Computed values

According to DFT-r2SCAN, KNa2MnH5 (potassium sodium manganese hydride) (I4/mcm) has a calculated lowest direct bandgap of 2.69 eV.

According to DFT-PBE, hcp Hf (external pressure of 6 GPa) has a lowest zone-center optical phonon frequency (negative if imaginary) of 85.10 1/cm.

According to PBE+D3(BJ), SnMoS4 (P-6m2) (+4.5% uniaxial strain along [0001]) (remark: without LO-TO splitting) has a highest phonon wavenumber at q = 0 (without LO–TO splitting) of 427 1/cm.

According to DFT-r2SCAN, CeRu5Al4 intermetallic (C2/m) (treated as non-magnetic) has a mass density of 8.62 g/cm^3, an E_coh per atom of 5.59 eV/atom and a DOS at EF of 0.501 per eV per atom.

At the DFT-r2SCAN level, Th3Si4 (thorium silicide) (Immm) shows a modulus of elasticity in shear of 52 GPa and an elastic modulus of 133 GPa.

According to DFT-r2SCAN, Ti2IrSi2 (C2/m) has a mass density of 7.66 g/cm^3, an energy relative to competing phases of 88 meV/atom, an E_coh per atom of 6.04 eV/atom and a DOS at EF of 0.60 per eV per atom.

According to DFT-HSE06, K2Cu2ZrS4 (potassium copper zirconium sulfide) (C2/m) has a calculated lowest direct bandgap of 0.72 eV.

At the DFT-r2SCAN level, WBeB2 (Cmcm) shows a cell volume per atom of 8.5 Å³ per atom.

At the r2SCAN+rVV10 level, IrI3 (iridium iodide) (C2/m) shows an E_f of -0.20 eV/atom.

According to DFT-PBEsol, rock-salt PbSe (Fm-3m) has a cell volume per atom of 28.4 Å³ per atom. In experiments on it, the volume is 28.71 Å³/atom (diffraction).

According to r2SCAN with spin-orbit coupling, Tl2Bi2MgTe5 (thallium bismuth magnesium telluride) (P3m1) has an Eg (r2SCAN+SOC) of 0.14 eV.

According to DFT-PBEsol, cuprostibite (Cu2Sb) has a cell volume per atom of 15.8 Å³ per atom. Measurements on Cu2Sb (P4/nmm) find a volume of 16.28 Å³/atom (diffraction).